[r²SCAN] Ba4Rh5Zn3 (space group Amm2, orthorhombic): theoretical electronic band gap = 0.00 eV
[r²SCAN] La2RuC (space group R-3m, rhombohedral): cell volume per atom = 21.8 Å³ per atom
[HSE] Ca6SiN2Se (space group Imm2, orthorhombic): theoretical electronic band gap = 1.06 eV
[GGA-PBE] CsInTe2 (space group I4/mcm, tetragonal): total magnetic moment per atom = 0.00 μB/atom
[PBEsol on HSE06 bands + SOC] rutile GeO2 (space group P42/mnm): spherically averaged electron mobility μn (300 K) = 400.3 cm2/V·s, μe in the basal plane at room temperature = 351.1 cm2/V·s, 300 K electron mobility along the crystallographic c-axis = 498.7 cm2/V·s, average electron mobility in the strained plane at room temperature = 424.9 cm2/V·s, electron mobility perpendicular to the strained plane at room temperature = 351.1 cm2/V·s
[r²SCAN] Ba3HfSn2O9 (space group P-3m1, trigonal): total magnetic moment per atom = 0.00 μB/atom
[GGA-PBEsol] Li3In2 (space group R-3m, rhombohedral): ΔEf = -0.33 eV/atom; vs experiment: formation enthalpy = -130.5 kJ/mol (298 K, solution calorimetry in liquid tin)
[r²SCAN] NdAg6As (space group Cmcm), no spin: ΔEf = -0.34 eV/atom
[GW (G₀W₀@r2SCAN)] ordered K0.5Na0.5IO3 (space group Pc, monoclinic), start: r²SCAN: theoretical electronic band gap = 5.39 eV
[VASP (PBEsol)] sodium-doped SnS with a dopant concentration of 10^18 cm⁻³, annealed at 275 °C after growth at 500 °C, an anion share of 1 and a hydrogen partial pressure of 10^−2.5 bar (remark: hydrogen from H2 or its compound with the anion, whichever gives it the lower chemical potential; an upper limit): log10 of the number of compensating elementary charges per cm³ = 12
[GGA-PBE] Ca2ZnSi3N6 (space group P1, triclinic): theoretical electronic band gap = 3.29 eV
[GGA-PBEsol] AgAl6 (space group R-3, rhombohedral): cell volume per atom = 16.3 Å³ per atom
[DFT-LDA] MgAl (space group Fd-3m, cubic): DOS near EF (about ±0.2 eV) = 0.411 states/eV per atom, Fermi-surface average of vF = 10.23 10⁵ m/s
[r2SCAN+rVV10] SrSn2Cl6 (space group P212121, orthorhombic): theoretical Eg (direct) = 3.79 eV
[r²SCAN] Mg2Ni3P (space group R-3m, rhombohedral): ρλ product along [001] = 6.008 10⁻¹⁶ Ω m²
[PET-MAD-S 1.6 (machine-learned potential)] TiNb2C3 (space group P-3m1, trigonal): ΔEf = -0.83 eV/atom